First-principles data

We ran DFT-r2SCAN on Hf3ZrCo4 (space group R-3m) and found that its shear modulus G is 80.6 GPa, its elastic modulus is 204 GPa, its transverse contraction ratio is 0.27, its theoretical density is 11.1 g/cc, its hydrostatic bulk modulus is 147 GPa and its universal elastic anisotropy (AU) is 0.01.
When ZrO2/TiO2/B2O3-doped SiO2 glass (12.4 mol% ZrO2, 9.3 mol% TiO2 and 3.1 mol% B2O3) is calculated with r²SCAN+rVV10 (remark: a learned potential made the glass), the mass per unit volume is 2.62 g/cc.
We ran HISS on ζ′-Au5Sn and found that its cell volume per atom is 18.3 Å^3/atom. As measured, it has a volume of 17.88 Å³/atom (diffraction).
We ran r²SCAN+rVV10 on Ag2HgSnSe2S2 (space group Fmm2) and found that its volume-normalised absorption cross-section of a small spherical particle in water over 400–700 nm is 8.4 μm²/μm³ and its volume-normalised absorption cross-section of a small spherical particle in water over 700–1350 nm is 2.9 μm²/μm³.
We ran r²SCAN + SOC on KLiAl2Cl8 (space group R-3) and found that its magnitude of the valence-band spin splitting is 0.00 meV, its linear-in-k valence-band spin-splitting parameter is 0.00 eV Å, its conduction-band spin splitting is 0.00 meV and its SOC-induced spin-splitting parameter α (conduction band) is 0.00 eV Å.
When free carriers (electrons) in CaCu2F8 (space group I422) is calculated with r²SCAN + SOC, the thermopower at 300 K for a doping level of 1e+18 cm⁻³ is -734 μV/K, the thermopower at 300 K for a doping level of 1e+19 cm⁻³ is -536 μV/K, the thermopower at 300 K for a doping level of 1e+20 cm⁻³ is -339 μV/K and the thermopower at 300 K for a doping level of 1e+21 cm⁻³ is -152 μV/K.
We ran revPBE+D3 on lutetium mononitride (space group Fm-3m) and found that its ΔHf is -1.90 eV per atom. In experiments on it, the formation enthalpy is -339 kJ/mol (rock salt).
We ran DFT-r2SCAN on ThPt2B2C (space group I4/mmm) and found that its reflectivity at 450 nm is 38 %, its reflectivity at 550 nm is 39 %, its reflectivity at 633 nm is 43 % and its reflectivity at 650 nm is 43 %.
We ran DFT-r2SCAN on La2YAl3 (space group Cmmm) and found that its NN Y–Al separation is 3.10 Å and its NN La–Al separation is 3.17 Å.
When a C49 ZrSi2(010)/palmierite-type Ba3V2O8(01-12) stack is calculated with r²SCAN+rVV10, the shortest interatomic distance across the interface is 1.69 Å and the interface dipole potential step ΔV is 2.37 eV.
We ran PET-OMAD-S (machine-learned potential) on Cs2Rb2Mg4Sb3As (space group I4mm) (remark: without LO-TO splitting) and found that its highest phonon wavenumber at q = 0 (without LO–TO splitting) is 268 cm⁻¹.
We ran DFT-r2SCAN on YAu3Zn9 (space group C2/m) and found that its ΔHf is -0.26 eV per atom.
We ran DFT-r2SCAN on CsWSbO6 (space group Ima2) and found that its bulk modulus B0 is 121 GPa.
When a cubic Mo3Ga(110)/orthorhombic Pb3O4(100) stack is calculated with r²SCAN+rVV10 (remark: this method failed a lab check: work of separation), the ideal work of separation (W_sep) is 3.44 J/m2.
We ran DFT-r2SCAN on Pb2OsO5(OH) (space group Cm) and found that its effective hole mass along a direction tilted 9° from the normal to the b–c plane is 1.1 m_e, its effective mass of holes in the b direction is 2.2 m_e and its hole effective mass mh* at 9° from [001] is 17 m_e.
When p-type conduction in PbVO3Cl (space group Pnma) is calculated with HSE06 + SOC, the largest ratio of power factor to scattering time at 300 K is 12 ×10¹⁰ W/(m K² s), the largest ratio of power factor to scattering time at 600 K is 19 ×10¹⁰ W/(m K² s) and the largest ratio of power factor to scattering time at 900 K is 21 ×10¹⁰ W/(m K² s).